The ionization potential of mercury is 10.44 eV. What is the ionization potential of silicon? It is 8.15 eV. The ionization potential of polonium is 8.42 eV. Erbium has an ionization potential of 6.11 eV.